Laboratory data

compound, source, conventional cell volume [Å³]
"Sr2ZnSn2OS6 (tetragonal, P-421m, Z = 2)", measured, 591.2
"NiZn (tetragonal, P4/mmm, 2 atoms per cell)", measured, 24.3
"NH3 (cubic, D0_1, P213, 16 atoms per cell, frozen solid)", measured, 135.6
"SnSe (orthorhombic Pnma layered, Pnma, Z = 4, 295 K, Pnma setting, X-ray diffraction)", measured, 213
"TbCoC2 (Amm2, 8 atoms per cell)", measured, 97.63
"HoFe4Cu3O12 (Pn-3, 40 atoms per cell, 100 K, diffraction)", measured, 388.4
"YSb2O4Cl (P4212, Z = 4, single crystal, single-crystal XRD)", measured, 525.9
"BaH2I2O7 (C2/c, Z = 4, diffraction)", measured, 715.7